DFT results

Q: What does PET-OMat-S (machine-learned potential) give for Sr2AgGa (R3m) (remark: without LO-TO splitting)?
A: The highest-frequency Γ mode without LO–TO splitting is 158 cm⁻¹.

Task: estimate the rVV10 result for AsGeSe (Pnna, No. 52) (uniaxial [010] strain of +2.25%) (remark: without LO-TO splitting).
Answer: highest-frequency Γ mode without LO–TO splitting 292 cm⁻¹

Task: estimate the DFT-r2SCAN result for Co2Lu2Mn (Immm, No. 71) (remark: doubtful; without LO-TO splitting).
Answer: highest-frequency Γ mode without LO–TO splitting 202 cm⁻¹

Q: What does DFT-PBEsol give for B2 AlIr (Pm-3m, No. 221) ((110)-plane biaxial strain: +2.25%, cell clamped out of plane) (remark: without LO-TO splitting)?
A: The highest-frequency Γ mode without LO–TO splitting is 278 cm⁻¹.

Q: What does HISS give for BaCd3Zn (I4mm, No. 107) (remark: without LO-TO splitting)?
A: The highest-frequency Γ mode without LO–TO splitting is 127 cm⁻¹.

Task: estimate the optB88-vdW result for SnSSe (P63mc) (remark: without LO-TO splitting).
Answer: highest-frequency Γ mode without LO–TO splitting 300 cm⁻¹

Q: What does r2SCAN+D3(BJ) give for H2O4S (C2/c, No. 15) (remark: without LO-TO splitting)?
A: The highest-frequency Γ mode without LO–TO splitting is 3182 cm⁻¹.

Task: estimate the rVV10 result for Ti2Pt2S3Se5 (Pm) (+2.25% uniaxial strain along [001]) (remark: without LO-TO splitting).
Answer: highest-frequency Γ mode without LO–TO splitting 313 cm⁻¹

Task: estimate the DFT-r2SCAN result for Ca2GeN4Si (I-4, No. 82) (remark: without LO-TO splitting).
Answer: highest-frequency Γ mode without LO–TO splitting 855 cm⁻¹

Experiment gives Si0.5Ge0.5 (diamond-type random alloy, Fd-3m) a highest zone-centre phonon of 490 cm⁻¹ (film, 300 K, Raman scattering).
Q: What does DFT-HSE06 give for wurtzite Si0.5Ge0.5 (remark: without LO-TO splitting)?
A: The highest-frequency Γ mode without LO–TO splitting is 420 cm⁻¹.

Q: What does DFT-r2SCAN give for O8Pb2TeU (P2_1/c, No. 14) (remark: without LO-TO splitting)?
A: The highest-frequency Γ mode without LO–TO splitting is 782 cm⁻¹.

Task: estimate the DFT-r2SCAN result for GaAlB2Sb4 (Pmm2) (remark: without LO-TO splitting).
Answer: highest-frequency Γ mode without LO–TO splitting 528 cm⁻¹

Task: estimate the DFT-PBEsol result for Mn6N (P-31m) (+0.8% biaxial strain in the (0001) plane) (remark: without LO-TO splitting).
Answer: highest-frequency Γ mode without LO–TO splitting 681 cm⁻¹

Task: estimate the r2SCAN+rVV10 result for ordered Ag2Se0.5S0.5 (I4_1md, No. 109) (remark: has imaginary modes; without LO-TO splitting).
Answer: highest-frequency Γ mode without LO–TO splitting 359 cm⁻¹

In the lab, GaN (P63mc) shows a highest zone-centre phonon of 692 cm⁻¹ (300 K, inelastic x-ray scattering).
Q: What does BEEF-vdW give for wurtzite GaN (remark: without LO-TO splitting)?
A: The highest-frequency Γ mode without LO–TO splitting is 651 cm⁻¹.

Q: What does DFT-r2SCAN give for Bi2O2Te (I4/mmm) (remark: without LO-TO splitting)?
A: The highest-frequency Γ mode without LO–TO splitting is 392 cm⁻¹.